Calculated properties

AM05 predicts that B4NP2As (R3m) (remark: doubtful: the gap is so narrow that the bands may be crossed or inverted) has a calculated lowest direct bandgap of 0.052 eV.
r2SCAN predicts that NiNdP (P6_3/mmc) has a ħω_p of 3.10 eV, a r.m.s. Fermi speed of 3.23 ×10⁵ m/s, a ρλ of 17.9 ×10⁻¹⁶ Ω m², a lowest plasma frequency ω_p of 2.10 eV, a maximum plasma frequency of 3.50 eV and a ρλ product along the best axis of 14.7 ×10⁻¹⁶ Ω m².
r²SCAN+rVV10 shifted to the HSE06 gap predicts that NpCaNa2Te4 (P2/m) has a calculated optical absorption onset relative to E_g of 0.36 eV, a direct absorption onset at α = 10 μm⁻¹ of 1.77 eV, an α_dir(589 nm) of 12 per μm and a maximum theoretical PV efficiency for a 0.5-micrometer-thick absorber (direct absorption only) of 23.5 %.
r2SCAN predicts that TiV2Ni (P4mm) has a shortest V–V distance of 2.54 Å, a NN Ti–Ni separation of 2.59 Å and a NN V–Ni separation of 2.59 Å.
r2SCAN gives RbFr2H3 (I4/mmm) ((100) plane strained biaxially by -1%) an energy difference ΔE with respect to the unstrained lattice of 0.458 meV atom⁻¹ and a mean biaxial stress (tension positive) of -0.231 GPa.
r²SCAN+rVV10 gives GaIrBa2 (R3m) a strain ε of the layer when freed from the bulk of 1.4 %, a d_interlayer (bulk) of 8.71 Å and a minimum interlayer atom–atom distance of 5.05 Å.
optB88-vdW predicts that RuNb3 (Cmcm) (remark: doubtful: it includes the strain energy of another functional's geometry) has a formation energy from the elements of -0.21 eV atom⁻¹.
When CaSi2 (P-3m1) is measured, the volume is 22.25 Å³/atom (diffraction). r2SCAN predicts that CaSi2 (P4332) has a V/N of 21.4 Å³/atom.
r2SCAN predicts that a substitutional Al impurity at the Ge site (Al_Ge) in ZrYGe (I4/mmm) (1-in-10 replacement) has a near-Fermi-level density of states (DOS, window half-width ≈ 0.4 eV) of 0.989 states/eV per atom.
PET-OMat-S (machine-learned potential) predicts that Ga3InPdSr (Cmcm) has a V/N of 21.7 Å³/atom.
r2SCAN gives PrNi3In6 (Pmmn) a formation energy from the elements of -0.36 eV atom⁻¹.
r²SCAN+rVV10 gives BaP (P-62m) a ratio of bulk modulus to shear modulus of 2.17, a longitudinal acoustic velocity of 3.96 km/s, a shear sound velocity of 2.11 km/s, a Debye-averaged speed of sound of 2.36 km/s, a Debye temperature θ_D of 219 K and a minimal lattice thermal conductivity (k_min) of 0.44 W/m·K.
r2SCAN gives MoLiS2 (P-1) an average electron effective mass of 1.20 m_e.
r²SCAN+D3(BJ) gives Zn3Cd2Te5 (I-4m2) a reciprocal of the direction-averaged inverse hole effective mass of 0.230 m_e.
r²SCAN with HSE06 band edges gives a substitutional Si impurity at the Ga site (Si_Ga) in Ga4As3P (P-43m) (in the growth regime where the defect forms most readily) a formation energy for E_F in the middle of the band gap of 0.41 eV.
MACE-MPA-0 (machine-learned potential) gives MgCd3S2Se2 (R-3m) a formation energy from the elements of -0.67 eV atom⁻¹.